First-principles data

As measured, AlAs (F-43m) has an electron mass of 0.71 m_e (zinc blende, density-of-states). r2SCAN gives zinc-blende aluminum arsenide (space group F4̄3m) a me* of 0.31 m_e.
PW91+U predicts that lanthanum scandate (LaScO₃) (space group P3m1) has a me* of 1.06 m_e.
Measurements on Si (phase not stated) find an electron mass of 0.19 m_e (smallest effective mass). revPBE predicts that hexagonal diamond Si (space group P63/mmc) has a me* of 0.28 m_e.
PBEsol gives α-potassium hydrogen difluoride a me* of 0.56 m_e.
PBE predicts that ScInN₂ (space group R3m) has a me* of 0.20 m_e.
MS2 predicts that NaTlO₂ (space group R3̄m) (under 3 GPa pressure) has a me* of 0.24 m_e.
LDA gives Al3PAs2 (space group P3m1) (+2% biaxial strain in the (10-10) plane, other dimensions held) (remark: doubtful) a me* of 0.33 m_e.
r2SCAN predicts that Sr3ZnSb2O9 (space group P-3m1) has a me* of 0.25 m_e.
PBEsol gives rock-salt NaF (space group Fm-3m) a me* of 0.56 m_e.
r2SCAN gives antifluorite potassium telluride a me* of 0.32 m_e.
MS2 gives Ge₄SOSeTe (space group Pm) a me* of 0.39 m_e.
PBEsol predicts that Mg₂Cd₃Zn₃O₈ (space group P3m1) (-2.4% [0001] uniaxial strain) (remark: doubtful: the gap is so narrow that the bands may be inverted) has a me* of 0.13 m_e.
PBE predicts that BaSr₂Sc₂S₆ (space group I4mm) has a me* of 1.04 m_e.
PBE+D3(BJ) predicts that rock-salt BaS (space group Fm-3m) (-1% biaxial strain in the (001) plane) (remark: doubtful) has a me* of 0.42 m_e.
r2SCAN predicts that CaPbI₄ (space group Pmma) has a me* of 0.30 m_e.
WC gives Cd₂SSe (space group P4̄m2) (-1% [001] uniaxial strain) a me* of 0.07 m_e.
PBEsol gives rock-salt sodium bromide a me* of 0.31 m_e.
PBEsol gives HgBe₂S₃ (space group P3m1) a me* of 0.23 m_e.
GLLB-SC predicts that ScAlN₂ (space group P4/mmm) (-1.5% uniaxial deformation along [110], cell otherwise fixed) has a me* of 0.34 m_e.
In experiments on unstrained C (diamond, Fd-3m), the electron mass is 0.386 m_e (single crystal, conductivity, time-resolved cyclotron resonance). LDA gives C (space group Fd-3m) (+2% biaxial strain in the (001) plane) a me* of 0.40 m_e.
LDA+U predicts that GeSiO₄ (space group I4̄) has a me* of 1.14 m_e.
r2SCAN gives TcSeS (space group F4̄3m) a me* of 0.42 m_e.
As measured, unstrained SiC (zincblende, F-43m) has an electron mass of 0.31 m_e. PBEsol gives 3C-silicon carbide (space group F4̄3m) (-1.6% [110] uniaxial strain) a me* of 0.29 m_e.
Experiment gives unstrained Bi2O2Se (body-centred tetragonal, I4/mmm) an electron mass of 0.14 m_e (single crystal, in the basal plane, 10 K, ARPES). PBEsol gives Bi2O2Se (space group I4/mmm) (+1.5% biaxial strain in the (001) plane) (remark: doubtful: the gap is so narrow that the bands may be inverted) a me* of 0.15 m_e.
LDA gives calcite-type scandium borate a me* of 1.34 m_e.
PW91 predicts that oldhamite (calcium sulphide) (under 4 GPa pressure) has a me* of 0.39 m_e.
r2SCAN predicts that a 2D sheet of gallium(III) nitride (GaN) has a me* of 0.24 m_e.
Experimentally, unstrained ZnS (zincblende, F-43m) has an electron mass of 0.3 m_e (298 K). PBE+D3 gives sphalerite (zinc sulphide) (+2% uniaxial deformation along [110], cell otherwise fixed) a me* of 0.17 m_e.
LDA predicts that CuBiSCl2 (space group Cmcm) (+1% uniaxial strain along [100]) has a me* of 0.37 m_e.
LDA gives rock-salt cesium fluoride (under 4 GPa pressure) a me* of 0.83 m_e.
PBE+D3(BJ) predicts that zinc-blende boron arsenide has a me* of 0.29 m_e.
PBE predicts that Cd2STe (space group P-4m2) has a me* of 0.07 m_e.